{"formula": "Mg9Ge5", "sg": "R-3", "xc": "DFT-r2SCAN", "mean Bader atomic volume of magnesium [Å³]": 7.2, "mean Bader atomic volume of germanium [Å³]": 43.0}
{"formula": "Hf5NbFe4", "sg": "P4/mmm", "xc": "DFT-r2SCAN", "Fermi-level DOS including spin-orbit effects [per eV per atom]": 0.52, "atomisation energy per atom including spin-orbit effects [eV/atom]": 5.58}
{"formula": "calcium zincate (CaZn₂(OH)₆·2H₂O)", "xc": "DFT-HSE06", "optical dielectric constant": 2.43, "RI": 1.56, "linear birefringence": 0.026, "electronic zero-frequency reflectivity R(0)": 0.047, "electronic polarizability volume [Å³ per formula unit]": 14.9}
{"formula": "R-niobia", "case": "-0.75% biaxial strain in the (100) plane", "experiment": "unstrained Nb2O5 (phase not stated): density 4.55 g/cm³", "xc": "DFT-HSE06", "unit-cell parameter a [Å]": 12.90, "lattice parameter b [Å]": 3.789, "c-axis lattice parameter [Å]": 3.948, "density ρ [g/cm3]": 4.574, "mean nearest-neighbour (NN) spacing [Å]": 1.842, "shortest O–neighbor distance in the first coordination shell [Å]": 1.761}
{"formula": "KAgF3", "sg": "Pnma", "experiment": "ordered moment 0.47 μB (orthorhombic distorted perovskite, for Ag, 2 K, powder neutron diffraction)", "xc": "DFT-r2SCAN", "maximum integrated spin magnetization within an atomic sphere [Bohr magnetons]": 0.46, "avg. spin splitting (VBM − 1 eV to VBM) [eV]": 0.003, "average spin splitting within 1 eV above the conduction band minimum [eV]": 0.00, "stabilization energy of the best altermagnetic state over the best competing magnetic state [meV per magnetic atom]": 1.7}
{"formula": "intermetallic TiCo₅Ga₂", "sg": "#139", "xc": "DFT-r2SCAN", "per-atom electron population of the occupied Ga(4p) states": 2.6, "gallium 4p band centre (filled states only, Fermi level at zero) [eV]": -4.27}
{"formula": "lithium chloride", "case": "(110)-cut slab, about 12 Å thick, with Cu for the outermost Li", "xc": "DFT-HSE06", "theoretical minimum direct energy gap [eV]": 4.426}
{"formula": "Pd₃SnO₆ (palladium tin oxide)", "sg": "#65", "xc": "DFT-r2SCAN", "mean Bader atomic volume of palladium [Å³]": 14.2, "mean Bader atomic volume of tin [Å³]": 10.8, "mean Bader atomic volume of oxygen [Å³]": 10.6}
{"formula": "CN₃Zr₆", "sg": "#146", "xc": "DFT-r2SCAN", "imaginary part of the interband dielectric function at 0.5 eV": 55, "imaginary part of the interband dielectric function at 0.75 eV": 33, "imaginary part of the interband dielectric function at 1 eV": 26, "imaginary part of the interband dielectric function at 1.25 eV": 24, "imaginary part of the interband dielectric function at 1.5 eV": 16, "imaginary part of the interband dielectric function at 2 eV": 12}
{"formula": "HfLaO₆Sb", "sg": "#149", "xc": "DFT-HSE06", "volume [Å³ per atom]": 14.4}
{"formula": "Tl₂CaThSe₄ (thallium calcium thorium selenide)", "sg": "#10", "xc": "r2SCAN+rVV10", "volume [Å³ per atom]": 30.2}
{"formula": "perovskite LaO₃Tm", "case": "lanthanum self-interstitial (Laᵢ)", "xc": "r2SCAN with HSE06 band edges", "remark": "further charges may be stable; 4f levels left out", "(3+/+) thermodynamic transition level above the valence band edge [eV]": 4.36, "(3+/+) thermodynamic transition level below the conduction band edge [eV]": 2.09, "(+/0) thermodynamic transition level above the valence band edge [eV]": 4.51, "(+/0) thermodynamic transition level below the conduction band edge [eV]": 1.94, "(0/−) thermodynamic transition level above the valence band edge [eV]": 4.70, "(0/−) thermodynamic transition level below the conduction band edge [eV]": 1.75}
{"formula": "CuGa₂PSe₂", "sg": "#119", "xc": "DFT-PBEsol", "bulk elastic modulus [GPa]": 75}
{"formula": "O₇TeY₃", "sg": "#63", "xc": "DFT-r2SCAN", "E_form [eV/atom]": -2.97}
{"formula": "Ni(111) on SiO2(0001) (quartz structure)", "experiment": "Ni on SiO2: work of adhesion 1.02 J/m² (liquid metal, sessile drop)", "xc": "r2SCAN+rVV10", "remark": "this method failed a lab check: a work of adhesion's change between two substrates", "work of separation (WoS) [J/m2]": 0.34, "work of adhesion W_ad (at most 2γ_metal) [J/m2]": 0.34, "equilibrium contact angle [deg]": 150}
{"formula": "SrPt₅P₂ (strontium platinum phosphide)", "sg": "#71", "xc": "DFT-r2SCAN", "DOS at the Fermi level [per eV per atom]": 0.60}